Calculated properties

r2SCAN meta-GGA run on orthorhombic ScFeC2 (Amm2), biaxially strained by +0.8% in the (001) plane (remark: doubtful) finished: V/N = 10.7 A^3/atom
r2SCAN meta-GGA run on hexagonal Nb4SnC2Te (P-6m2) finished: V/N = 16.2 A^3/atom
DFT (PBEsol) run on orthorhombic LaCoO3 (Imma) finished: V/N = 10.9 A^3/atom; vs experimental value: LaCoO3 (Pm-3m): volume = 11.15 Å³/atom (diffraction)
BEEF-vdW run on cubic PtAsS (P213) finished: V/N = 18.7 A^3/atom
HSE06 hybrid DFT run on Sc3TiGa2Co6 (Immm) finished: V/N = 13.2 A^3/atom
PET-OMat-S (machine-learned potential) run on Co5Al4 (I4/mmm) finished: V/N = 12.1 A^3/atom
r2SCAN meta-GGA run on orthorhombic MnFe5Al4 (Pmm2) finished: V/N = 12.8 A^3/atom
r2SCAN meta-GGA run on monoclinic Pd2NiSi4 (C2/m), -1.6% [100] uniaxial strain finished: V/N = 14.7 A^3/atom